## Bi4In2Ba3, (010) film, ~7 Å thick, indexed on the ordered crystal's axes
rMS-RPBEl results
calculated VBM–CBM gap: 0.3 eV

## CaBaS2 (R-3m, rhombohedral)
hybrid DFT (HSE06) results
calculated VBM–CBM gap: 3.1 eV

## Sn2Pb2SeTe3 (R3m, rhombohedral), ε_biax = +1% in the (0001) plane, all other strains zero
hybrid DFT (HSE06) results
calculated VBM–CBM gap: 0.7 eV

## SrMgSn2Se4 (P2/m)
M06-2X results
calculated VBM–CBM gap: 2.8 eV

## Ir3CoTi4 (I4/mmm, tetragonal)
DFT (r2SCAN) results
calculated VBM–CBM gap: 0.0 eV

## Cu2CmO4 (I41/a)
hybrid DFT (HSE06) results
calculated VBM–CBM gap: 1.8 eV

## Sr3O2F (Cmcm, orthorhombic)
hybrid DFT (HSE06) results
calculated VBM–CBM gap: 0.0 eV

## Y3AsS6 (Cmc21, orthorhombic)
hybrid DFT (HSE06) results
calculated VBM–CBM gap: 2.5 eV

## In3Pd2Ba8 (C2/m, monoclinic)
DFT (r2SCAN) results
calculated VBM–CBM gap: 0.0 eV

## Zr3Gd4O12 (P-1, triclinic)
hybrid DFT (HSE06) results
calculated VBM–CBM gap: 5.7 eV

## NpEuN3 (Imma, orthorhombic)
hybrid DFT (HSE06) results
calculated VBM–CBM gap: 0.5 eV

## PbCu2BeTe4 (I-4, tetragonal)
DFT (LDA) results
calculated VBM–CBM gap: 0.0 eV

## Pu2Cs3Cl8 (P-1, triclinic)
hybrid DFT (HSE06) results
calculated VBM–CBM gap: 0.6 eV

## gamma-Ge3N4 (Fd-3m)
DD-r2SCANH with spin-orbit coupling results
calculated VBM–CBM gap: 3.8 eV

## Li3BiO4 (I-43m), on the lattice of Li3NbO4
r2SCAN+rVV10 results
calculated VBM–CBM gap: 2.0 eV

## Cd3BeS2Se2 (R3m, rhombohedral)
r2SCAN+rVV10 results
calculated VBM–CBM gap: 1.3 eV

## Al2Ag2S2TeSe (P1, triclinic), P1 chemical order, 67% hetero-pairs
TASK results
calculated VBM–CBM gap: 2.9 eV

## Cr4AlAgTe8 (F-43m, cubic)
hybrid DFT (HSE06) results
calculated VBM–CBM gap: 0.4 eV

## Ni14CoMn (Amm2, orthorhombic)
hybrid DFT (HSE06) results
calculated VBM–CBM gap: 0.0 eV

## hollandite Ir4KO8 (C2/m, monoclinic)
hybrid DFT (HSE06) results
calculated VBM–CBM gap: 0.0 eV

## Li4AlRh3O8 (R-3m)
hybrid DFT (HSE06) results
calculated VBM–CBM gap: 3.4 eV

## CuFeS2 (I-42d), on the r2SCAN structure
mBJ results
calculated VBM–CBM gap: 0.7 eV
experiment: band gap 0.53 eV

## Sr2NiSe3O9 (P-1, triclinic)
r2SCAN+U results
calculated VBM–CBM gap: 3.6 eV

## InSe (Pnnm, orthorhombic)
hybrid DFT (HSE06) results
calculated VBM–CBM gap: 1.6 eV
experiment: InSe (ε and β): band gap 1.25 eV (298 K, direct, approximate)